BN in F-43m, biaxially strained by +1% in the (001) plane / PBEsol on HSE06 bands with spin–orbit coupling / electron mobility at 300 K (mean over directions): 1090 cm²/(V s) / electron mobility at 300 K (in the strained plane, on average): 1357 cm²/(V s) / electron mobility at 300 K (normal to the strained plane): 554.4 cm²/(V s) / hole mobility at 300 K (mean over directions): 445.1 cm²/(V s) / hole mobility at 300 K (in the strained plane, on average): 466.1 cm²/(V s) / hole mobility at 300 K (normal to the strained plane): 403.1 cm²/(V s) [measured: BN (cubic, F-43m): hole mobility 500 cm²/(V s) (300 K, p-type, acceptor concentration 5e18 cm-3); unstrained BN (cubic, F-43m): electron mobility 200 cm²/(V s) (300 K)]
Br$_{2}$Cl$_{4}$K$_{2}$Te in I4/m / r2SCAN+rVV10 / net magnetic moment: 0.00 μB per atom
HfRh in Pm-3m / GGA-PBE / bulk modulus: 177 GPa
Mo$_{3}$Ta$_{2}$ in Fmmm / GGA-PBE / density of states within about 0.2 eV of the Fermi level: 0.578 states/eV per atom / shear modulus (Hill average): 92.89 GPa / Young's modulus (Hill average): 245.8 GPa
LaCrC2 in Amm2 / r²SCAN / density: 6.04 g/cm³ / states at Fermi level: 0.344 per eV per atom
L12 LuPd$_{3}$ / GGA-PBEsol / bulk modulus: 158 GPa
C$_{2}$Zn in P-6m2 / r2SCAN+rVV10 / net magnetic moment: 0.00 μB per atom
Br$_{6}$Cs$_{2}$Po in Fm-3m / r2SCAN+rVV10 / volume: 36.5 Å³ per atom [measured: volume 36.87 Å³/atom (diffraction)]
SeTl in Fm-3m / r2SCAN, from the optical spectrum / plasma energy of the free electrons: 6.14 eV
PdAuTe2 in P4/mmm / r2SCAN+rVV10 / computed band gap: 0.00 eV
AlB2-type VB2 in P6/mmm, at 15 GPa / LDA / volume: 7.2 Å³ per atom [measured: VB2 (P6/mmm) at ambient pressure: volume 7.93 Å³/atom (295 K, diffraction)]
Cl$_{2}$HNa in C2/m / DD-r2SCANH / computed band gap: 9.13 eV
BeCuP$_{2}$Sc in P3m1 / r²SCAN / formation energy: -0.85 eV per atom
A15 AuV$_{3}$ / r²SCAN / shear modulus: 81 GPa
CCdTi$_{2}$ in P6$_{3}$/mmc / r2SCAN+rVV10 / volume: 14.8 Å³ per atom
CaKP$_{2}$Pt$_{2}$ in Imm2 / r²SCAN / volume: 20.6 Å³ per atom